First-principles data

| Compound | Symmetry | Case | experiment | Functional | Remark | Result |
|---|---|---|---|---|---|---|
| InGaSSe | R3m | two-dimensional crystal, 2 layers | - | PBEsol+D3(BJ) | - | cleavage energy Ecl 0.48 J m-2 |
| YPd2Al3 | P6/mmm | - | - | r²SCAN | - | atomic volume 17.4 Å3/atom |
| CaPd6Pb | Fm-3m | - | - | GGA-PBEsol | - | density 11.19 g cm⁻³; N(EF) 0.69 per eV per atom |
| Mo2CGe | P63/mmc | on the lattice of Ti2CGe | - | GGA-PBEsol | - | electron-phonon resistivity at 300 K 27.0 μΩ-cm |
| NaCl-type LuN | - | - | formation enthalpy = -72.2 kcal/mol (NaCl type) | GGA-PBE | - | heat of formation -1.76 eV atom⁻¹ |
| ordered Sc0.5Al0.5N | P4/mmm | +1.2% uniaxial strain along [110] | - | GGA-PBE | - | electron effective mass 0.24 m₀ |
| Sr2ZnP2 | I4/mmm | - | - | GGA-PBEsol | without LO-TO splitting | top zone-centre optical mode 414 cm-1 |
| Cs2Li2SiO4 | P-1 | -2.4% biaxial strain in the (100) plane | - | HSE06@PBE | - | theoretical Eg^dir 5.792 eV |
| Sn2OICl | Cmme | - | - | r2SCAN+rVV10 | - | theoretical bandgap 1.43 eV |
| half-Heusler MgNiBi | - | - | - | GGA-PBEsol | without LO-TO splitting | top zone-centre optical mode 231 cm-1 |
| RbFeSe2 | Immm | - | - | r2SCAN+rVV10 | - | heat of formation -0.92 eV atom⁻¹ |
| Heusler ScPd2Sn | Fm-3m | - | volume = 17.19 Å³/atom (diffraction) | rev-vdW-DF2 | - | atomic volume 17.9 Å3/atom |
| D022 NbPd3 | I4/mmm | +1.2% shear strain between [001] and [110] | - | PET-OMAD-S (machine-learned potential) | - | E(ε) − E(0) 0.777 meV/atom; τ_shear 1.379 GPa |
| K2CdCl4 | I4/mmm | - | - | PET-OMat-S (machine-learned potential) | - | heat of formation -1.74 eV atom⁻¹ |
| SrBeB2C | Pnma | - | - | r²SCAN | - | atomic volume 10.9 Å3/atom |
| GdAuAl2 | Cmcm | - | - | r²SCAN | - | density 8.65 g cm⁻³; ΔE vs. competing phases 15 meV/atom; cohesive energy of the solid 4.35 eV atom⁻¹; N(EF) 0.24 per eV per atom |
| ordered Na0.5Li1.5Bi | P63/mmc | - | - | r2SCAN with spin-orbit coupling | - | signed inversion gap at the r2SCAN level (positive if normal, negative if inverted) -1.57 eV |
| 2H-SiC (21-30) surface | P63mc | - | SiC (phase not stated): mean surface energy = 2.8 J/m² (ceramic) | r2SCAN+rVV10 | - | surface energy 3.07 J m-2 |
| TlLuF6 | P-6m2 | - | - | r²SCAN | - | density 9.06 g cm⁻³; ΔE vs. competing phases 94 meV/atom; cohesive energy of the solid 4.57 eV atom⁻¹ |
| Rh4Pt2Al7 | R-3m | - | - | PBEsol, Reuss's bound at 300 K | - | PBEsol-calculated K_Reuss at 300 K 182 GPa |
| SrAlSiH | P3m1 | - | - | HSE | - | magnetic moment 0.00 μB/atom |
| WO3 | P21/c | - | WO3 (triclinic, P-1): density = 7.16 g/cm³, cohesive energy = 6.3084 eV per atom (0 K) | r²SCAN | - | density 7.25 g cm⁻³; cohesive energy of the solid 6.44 eV atom⁻¹ |
| AlIrTa2O8 | Imm2 | - | - | a learned potential, quasi-harmonic to first order, on a structure that the potential relaxed and DFT didn't | - | coefficient of linear thermal expansion parallel to c at 300 K (machine learning force field) 7.0 ppm/°C |
| TaMo2 | I4/mmm | - | - | LDA | - | heat of formation -0.17 eV atom⁻¹ |
| CaPtAs | P-6m2 | - | - | r²SCAN | - | solar absorptance of a flat surface 49 %; plasmonic quality factor −ε1/ε2 at 633 nm 0.57; reflectance R at λ = 633 nm 52 %; luminous transmittance in daylight (10 nm film) 58 % |
| Tl2SrSnTe4 | I-42m | - | - | r2SCAN+rVV10 | - | heat of formation -0.72 eV atom⁻¹ |
| LiLa2BiO6 | P21/c | - | - | r²SCAN | - | density 7.14 g cm⁻³; ΔE vs. competing phases 25 meV/atom; cohesive energy of the solid 5.45 eV atom⁻¹ |
| BP | P-6m2 | - | BP (F-43m): smallest direct gap = 4.25 eV (film, photo- and electroreflectance) | LDA | - | theoretical Eg^dir 0.692 eV |
| PtS2Br6 | P-1 | - | - | r2SCAN+rVV10 | - | atomic volume 28.3 Å3/atom |
| Sr2AuP | P21/m | - | - | r²SCAN | - | atomic volume 28.6 Å3/atom |
| perovskite PbRuO3 | Pnma | - | - | PBEsol+DMFT at 600 K, paramagnetic | - | mass enhancement m*/m from DFT+DMFT 2.1; DMFT-calculated electronic heat capacity coefficient per f.u. 26.6 mJ/(mol K²); largest equal-time local moment along one axis in DMFT 1.76 μB; largest PM-state long-lived site magnetic moment along one axis calculated with DMFT 1.0 μB; charge gap of the paramagnetic DMFT solution 0.0 eV |
| Th3Ru | I-42m | - | - | r²SCAN | - | hyperbolic bandwidth 0.00 eV; chroma C* 3; CIE 1976 lightness (L*) 87; a* value 0.00; CIE b* 3; minimum plasma frequency over polarization directions 2.04 eV |